First-principles data

When Sn substituting for In (SnIn) in Ruddlesden–Popper BaLa2In2O7 (in the growth that favours it most) is calculated with r²SCAN with HSE06 band edges (remark: further charges may be stable), the E_form at the VBM (q = +1) is -2.33 eV and the E_form at the VBM (q = -1) is 5.81 eV.
We ran r²SCAN on Ta3Nb4Mo4 (space group C2/m, no. 12) and found that its per-atom electron population of the occupied Ta(5d) states is 3.9, its centre of gravity of the occupied Ta 5d states with respect to the Fermi energy is -1.91 eV, its per-atom electron population of the occupied Nb(4d) states is 4.2, its centre of gravity of the occupied Nb 4d states with respect to the Fermi energy is -1.93 eV, its per-atom electron population of the occupied Mo(4d) states is 5.2 and its centre of gravity of the occupied Mo 4d states with respect to the Fermi energy is -2.08 eV.
We ran r²SCAN on Cu2SnGeAs4 (space group I-4, no. 82) and found that its nearest-neighbour Cu–As distance is 2.35 Å, its nearest-neighbour Ge–As distance is 2.45 Å and its nearest-neighbour Sn–As distance is 2.64 Å.
When Sr3Mg4Pd4 (space group Immm, no. 71) is calculated with r²SCAN, the compression modulus is 51 GPa.
When Ba2CaAl2As4 (space group C2/m, no. 12) is calculated with PBEsol (remark: without LO-TO splitting), the highest-frequency Γ mode without LO–TO splitting is 372 cm⁻¹.
When NiF3 (space group P2/m, no. 10) is calculated with r²SCAN+U+rVV10, the computed band-gap energy is 3.37 eV.
We ran r²SCAN on the (0001) facet of Lu2O2(CN2) (space group P-3m1, no. 164) and found that its surface formation energy is 1.03 J/m^2.
We ran revPBE+D3 on wurtzite ZnO and found that its atomic volume is 12.1 Å3/atom. As measured, it has a volume of 11.90 Å³/atom (298 K, diffraction).